DFT results

When YS (Fm-3m) is measured, the Poisson's ratio is 0.284 (NaCl type, polycrystal), the longitudinal speed of sound is 5.79 km/s (from the elastic constants, on a single crystal), the transverse speed of sound is 3181 m/s (NaCl type, polycrystal) and the Debye temperature is 358 K (single crystal, calorimetric, low-temperature specific heat). According to PET-OMAD-S (machine-learned potential), rock-salt YS has an isotropic Poisson ratio (VRH) of 0.315, a vL (polycrystal) of 5.518 km s⁻¹, a polycrystalline transverse sound velocity of 2.870 km s⁻¹ and an elastic-constant Debye temperature TD of 350.5 K. Measurements on BeF2 (P6222) find a volume of 12.43 Å³/atom (diffraction). At the GGA-PBE level, BeF₂ (P-4m2) shows a mean atomic volume of 18.7 A^3/atom. At the r2SCAN+D4 level, SbOSeCl₇ (P1) shows a ρ of 2.86 g/cm³ and an energy above the lowest-energy combination of other phases of 16 meV atom⁻¹. According to DFT-LDA, SnPb₂STe₂ (P-3m1) has a lowest q = 0 optical phonon frequency ν_opt (minus sign if imaginary) of 11.77 1/cm. According to MACE-MPA-0 (machine-learned potential), ordered Zr₀.₅Ti₀.₅N (P-6m2) (remark: without LO-TO splitting) has a highest-frequency Γ mode without LO–TO splitting of 594 1/cm. According to PET-OMat-S+D3(BJ) (machine-learned potential), MoWSe₂Te₂ (P-6m2) (-0.75% (0001) biaxial strain) has an E(ε) − E(0) of 1.475 meV atom⁻¹ and a mean in-plane stress σ∥ (positive = tensile) of -1.448 GPa. Experimentally, BaNaP (P-62m) has a volume of 28.37 Å³/atom (diffraction). According to r2SCAN+rVV10, BaNaP (P4/nmm) has a mean atomic volume of 28.0 A^3/atom. As measured, BiSI (Pnma) has a smallest direct gap of 1.63 eV (room-temperature photoluminescence peak). According to HSE06 hybrid DFT, demicheleite-(I) (BiSI) has a computed smallest direct gap of 2.54 eV. According to r2SCAN+U, MgFeF6 (P-1) has a mean atomic volume of 12.0 A^3/atom. At the GFN1-xTB (tight binding) level, ordered Ge₀.₇₅Si₀.₂₅ (P3m1) (-3% (0001) biaxial strain) shows a mean atomic volume of 22.7 A^3/atom. When BaS (Fm-3m) at ambient pressure is measured, the volume is 32.58 Å³/atom (diffraction). At the revTPSS level, rock-salt BaS (Fm-3m) (at 3 GPa) shows a mean atomic volume of 31.1 A^3/atom. According to HSE06@PBE, Zn₄GeSiO₈ (I-4) ([001]–[100] shear strain: +3.6%) has a computed lowest direct bandgap of 4.310 eV. According to DFT-LDA, a 2D form of BiSnSbTe₄ (R3m) (1 layer thick) has an energy of cleavage of 0.36 J/m². Experiment gives ZnSe (F-43m) a thermal conductivity of 18 W/(m K) (polycrystal, CVD). Experiment gives ZnSe (sphalerite, F-43m) a thermal conductivity of 19 W/(m K). At the GGA-PBEsol level, wurtzite ZnSe (P63mc) shows a lowest q = 0 optical phonon frequency ν_opt (minus sign if imaginary) of 53.22 1/cm, a κl,avg (300 K) of 16.76 W/mK, a phonon thermal conductivity perpendicular to the c-axis at room temperature of 16.47 W/mK, a c-axis lattice thermal conductivity at room temperature of 17.34 W/mK and an isotopically pure lattice thermal conductivity κ_pure at room temperature, averaged over x, y and z of 17.53 W/mK. At the PW91 level, alpha-Zr (P63/mmc) (+2.4% uniaxial strain along [11-20], other dimensions held) (remark: doubtful) shows an average vF of 2.855 10⁵ m/s. According to r2SCAN+rVV10, Be₂NaF₅ (C2) has a magnetic moment of 0.00 μB/atom. At the revPBE level, L12 Al₃Sc (-3% (110) biaxial strain) shows a computed band gap Eg of 0.00 eV. At the r2SCAN meta-GGA level, CsAsF₆ (R-3) shows a mean atomic volume of 17.0 A^3/atom. Measurements on LiClO4 (Pnma) find a formation enthalpy of -381 kJ/mol (298.15 K, evaluated thermochemical table). According to HSE06 hybrid DFT, LiClO₄ (Pnma) has a formation energy from the elements of -0.56 eV/atom. According to GGA-PBE, Al₃Pt₂ (P-3m1) (uniaxial [0001] strain of +1%) has a density of states N(E) averaged over approximately EF ± 0.2 eV of 0.175 states/eV per atom, an E(ε) − E(0) of 1.267 meV atom⁻¹ and a uniaxial stress (+ tensile, − compressive) of 2.507 GPa. At the HSEsol level, ZnCdK₂As₂ (P-6m2) shows a computed band gap Eg of 0.34 eV. In the lab, CuS (covellite, P63/mmc) shows a formation enthalpy of -53.1 kJ/mol, or -0.275 eV/atom (298.15 K). At the GGA-PBE level, orthorhombic CuS (Cmcm) shows a formation energy from the elements of -0.20 eV/atom. At the r2SCAN+rVV10 level, orthorhombic CuSrO₂ shows a magnetic moment of 0.00 μB/atom. At the MS2 level, Au2PdSn (P-6m2) shows a density of states N(E) averaged over approximately EF ± 0.2 eV of 0.472 states/eV per atom and an average vF of 7.148 10⁵ m/s. At the GGA-PBE level, CoCs₄O₄ (I-42m) shows a formation energy from the elements of -1.18 eV/atom. According to r2SCAN+rVV10, PdSe₆Br₂ (P-1) has a ρ of 5.11 g/cm³, an energy above the lowest-energy combination of other phases of 4 meV atom⁻¹ and an energy of cohesion of 2.79 eV/atom. Measurements on GaP (zincblende, F-43m) at ambient pressure find a bulk modulus of 88.7 GPa. According to GGA-PBEsol, zinc-blende GaP (F-43m) (at 0.5 GPa) has a B0 of 87 GPa. At the r2SCAN meta-GGA level, BiGdO₃ (P3m1) shows a ρ of 9.22 g/cm³ and an energy of cohesion of 5.41 eV/atom. At the PBE+D3(BJ) level, HgZnAl6 (P4/mmm) shows a density of states N(E) averaged over approximately EF ± 0.2 eV of 0.368 states/eV per atom. At the r2SCAN+rVV10 level, BaBiO2I (C2/m) shows a formation energy from the elements of -2.05 eV/atom. As measured, TlSe (tetragonal, I4/mcm) has a density of 8.2 g/cm³. According to r2SCAN+rVV10, TlSe (P6₃/mmc) has a ρ of 8.79 g/cm³, an energy of cohesion of 2.86 eV/atom and a DOS at the Fermi level of 0.397 per eV per atom. According to r2SCAN meta-GGA, MnCuF₅ (P-1) has an energy above the lowest-energy combination of other phases of 28 meV atom⁻¹.